Calculated properties

r²SCAN+rVV10 gives NdScBr₃ in C2/m a lattice thermal conductivity along the a axis at room temperature from the Boltzmann transport equation with r2SCAN of 0.87 W m-1 K-1, a phonon thermal conductivity along b at room temperature from r²SCAN Boltzmann transport calculations of 5.12 W m-1 K-1, a r2SCAN BTE lattice thermal conductivity along c at room temperature of 1.60 W m-1 K-1, a phonon mean free path at 50% cumulative lattice thermal conductivity at room temperature (BTE, r2SCAN) of 24.2 nm, a directionally averaged lattice thermal conductivity κl at room temperature for a monoisotopic composition (Peierls–Boltzmann equation, r2SCAN) of 2.87 W m-1 K-1 and a four-phonon scattering rate of heat-carrying phonons normalized to their total rate at room temperature (Boltzmann equation, r2SCAN functional) of 6.1 %.

r²SCAN+rVV10 predicts that beta-InSe in P63/mmc has a lattice thermal conductivity along the a axis at room temperature from the Boltzmann transport equation with r2SCAN of 12.07 W m-1 K-1, a phonon thermal conductivity along b at room temperature from r²SCAN Boltzmann transport calculations of 12.07 W m-1 K-1, a r2SCAN BTE lattice thermal conductivity along c at room temperature of 1.61 W m-1 K-1, a phonon mean free path at 50% cumulative lattice thermal conductivity at room temperature (BTE, r2SCAN) of 95.5 nm, a directionally averaged lattice thermal conductivity κl at room temperature for a monoisotopic composition (Peierls–Boltzmann equation, r2SCAN) of 8.75 W m-1 K-1 and a four-phonon scattering rate of heat-carrying phonons normalized to their total rate at room temperature (Boltzmann equation, r2SCAN functional) of 16.8 %. Experiment gives InSe (R3m) a thermal conductivity of 0.76 W/(m K) (along c, 295 K, time-domain thermoreflectance). Experiment gives InSe (γ, R3m) a thermal conductivity of 8.5 W/(m K) (in the basal plane).

r²SCAN predicts that alpha-Eu₂GeS₄ (remark: without scattering by spins) has a lattice thermal conductivity along the a axis at room temperature from the Boltzmann transport equation with r2SCAN of 1.29 W m-1 K-1, a phonon thermal conductivity along b at room temperature from r²SCAN Boltzmann transport calculations of 1.16 W m-1 K-1, a r2SCAN BTE lattice thermal conductivity along c at room temperature of 1.45 W m-1 K-1, a directionally averaged lattice thermal conductivity κl at room temperature for a monoisotopic composition (Peierls–Boltzmann equation, r2SCAN) of 1.29 W m-1 K-1 and a phonon thermal conductivity κph in the direction where it is highest, from the Boltzmann equation with r2SCAN at room temperature of 1.46 W m-1 K-1.

r²SCAN+rVV10 predicts that CdInAlTe₄ in I4̄ has a lattice thermal conductivity along the a axis at room temperature from the Boltzmann transport equation with r2SCAN of 2.98 W m-1 K-1, a phonon thermal conductivity along b at room temperature from r²SCAN Boltzmann transport calculations of 2.98 W m-1 K-1, a r2SCAN BTE lattice thermal conductivity along c at room temperature of 2.84 W m-1 K-1, a phonon mean free path at 50% cumulative lattice thermal conductivity at room temperature (BTE, r2SCAN) of 68.5 nm, a directionally averaged lattice thermal conductivity κl at room temperature for a monoisotopic composition (Peierls–Boltzmann equation, r2SCAN) of 2.97 W m-1 K-1 and a four-phonon scattering rate of heat-carrying phonons normalized to their total rate at room temperature (Boltzmann equation, r2SCAN functional) of 10.5 %.

r²SCAN gives CaSnO3 in Pnma a lattice thermal conductivity along the a axis at room temperature from the Boltzmann transport equation with r2SCAN of 6.59 W m-1 K-1, a phonon thermal conductivity along b at room temperature from r²SCAN Boltzmann transport calculations of 7.02 W m-1 K-1, a r2SCAN BTE lattice thermal conductivity along c at room temperature of 6.90 W m-1 K-1, a phonon mean free path at 50% cumulative lattice thermal conductivity at room temperature (BTE, r2SCAN) of 33.4 nm, a directionally averaged lattice thermal conductivity κl at room temperature for a monoisotopic composition (Peierls–Boltzmann equation, r2SCAN) of 6.90 W m-1 K-1 and a four-phonon scattering rate of heat-carrying phonons normalized to their total rate at room temperature (Boltzmann equation, r2SCAN functional) of 13.1 %. Experimentally, it has a thermal conductivity of 0.0302 W/(cm K) (ceramic, 317.9 K, sample density 5.08 g/cm3, water absorption 0.57%, longitudinal heat flow) and a thermal conductivity of 0.03 W/(cm K) (ceramic, 337.4 K, sample density 5.08 g/cm3, water absorption 0.57%, longitudinal heat flow).